[r²SCAN] UIrPt4 [F-43m, no. 216]: on-site magnetic moment m_U = 1.67 μ_B, on-site magnetic moment m_Ir = -1.00 μ_B, on-site magnetic moment m_Pt = -0.17 μ_B
[r2SCAN+U] BaMnNpO5 [C2/c, no. 15]: on-site magnetic moment m_Mn = 3.96 μ_B, on-site magnetic moment m_Np = 1.23 μ_B
[r²SCAN] Ni2Pd9Pt [P4/mmm, no. 123]: on-site magnetic moment m_Ni = 1.21 μ_B, on-site magnetic moment m_Pt = 0.30 μ_B
[r²SCAN] pyrochlore ytterbium stannate: on-site magnetic moment m_Yb = 0.90 μ_B [experiment: ordered moment 1.1 μB (for Yb, at 0.052 K, by neutron diffraction, on a powder)]
[r²SCAN] Co7Ni [Fm-3m, no. 225]: on-site magnetic moment m_Ni = 0.74 μ_B
[r2SCAN+U] La2NiRuO6 [R-3]: on-site magnetic moment m_Ni = 1.66 μ_B, on-site magnetic moment m_Ru = -1.08 μ_B, on-site magnetic moment m_O = -0.04 μ_B
[r²SCAN] Y4ScIn2 [R-3m, no. 166]: on-site magnetic moment m_Sc = 0.69 μ_B, on-site magnetic moment m_In = -0.07 μ_B
[r²SCAN] Cs2RuF8 [C2/m, no. 12]: on-site magnetic moment m_Ru = 1.62 μ_B